[r2SCAN+rVV10] Y2O4 (space group #12): volume = 13 Å³/atom; vs expt.: Y2O4 (P21/c): volume = 17.16 Å³/atom (diffraction)
[r2SCAN+D3(BJ)] CBrF3 (trifluorobromomethane) (space group #36): volume = 17 Å³/atom; vs expt.: CBrF3 (P21/c): volume = 17.63 Å³/atom (2 K, diffraction)
[PET-OMat-S (machine-learned potential)] Hf4MnCu (space group P4/mmm), -0.5% uniaxial strain along [100]: volume = 18 Å³/atom
[r2SCAN+rVV10] In4IBr3 (space group #65): volume = 37 Å³/atom
[PBEsol] PdPt4Cr (space group #47): volume = 14 Å³/atom
[HSE06] Y3LuO6 (space group P3m1): volume = 13 Å³/atom
[r2SCAN] WCePbO6 (space group #163): volume = 16 Å³/atom
[PET-OMat-S (machine-learned potential)] Ba3SrW2O6F8 (space group P1): volume = 16 Å³/atom
[r2SCAN] Cr2FeIrN (space group Pmm2): volume = 12 Å³/atom
[r2SCAN+U] SmVO4 (samarium vanadate) (space group #14): volume = 13 Å³/atom; vs expt.: SmVO4 (I41/amd): volume = 13.89 Å³/atom (diffraction)
[mBEEF] AgNaF6 (space group #166), P = 1.5 GPa: volume = 13 Å³/atom
[optPBE-vdW] Sc4GeSe2Te (space group #10): volume = 22 Å³/atom
[rev-vdW-DF2] InAl5As3Bi3 (space group P3m1): volume = 29 Å³/atom
[r2SCAN] ZrRb2Cl4Br2 (space group #87): volume = 32 Å³/atom
[r2SCAN] RuCaGe (space group #129): volume = 21 Å³/atom
[r2SCAN] SnCu2Li (space group #194): volume = 15 Å³/atom
[OFR2] AlCo2Sc2 (space group #71): volume = 15 Å³/atom
[r2SCAN] Zn4MgSr (space group #216): volume = 19 Å³/atom
[r2SCAN] NpCrAgO6 (space group #163): volume = 12 Å³/atom
[r2SCAN] Nb2VC2 (space group C2/m): volume = 12 Å³/atom
[r2SCAN] Zn2V (space group #194): volume = 14 Å³/atom
[r2SCAN] RhCoZr6 (space group #139): volume = 20 Å³/atom
[PBEsol] TaCd2N3 (space group #12): volume = 12 Å³/atom
[PBEsol] AgSr2LiSb2 (space group #187): volume = 27 Å³/atom
[r2SCAN] Co4FeGe (space group #12): volume = 11 Å³/atom
[PET-OMat-S (machine-learned potential)] Co2Ag2Cu3 (space group R3m), at 3 GPa: volume = 13 Å³/atom
[r2SCAN] TiSiO4 (titanium orthosilicate) (space group #88), uniaxial [110] strain of +3%: volume = 9 Å³/atom
[r2SCAN+U] VIn2MnCl6 (space group #2): volume = 25 Å³/atom
[r2SCAN+U] VAl2BeO6 (space group #14): volume = 9 Å³/atom
[BEEF-vdW] AlNb (space group #8): volume = 17 Å³/atom
[r2SCAN] CoLa2Ge3 (space group #191): volume = 22 Å³/atom
[r2SCAN] BaZnSnF6 (space group P3): volume = 15 Å³/atom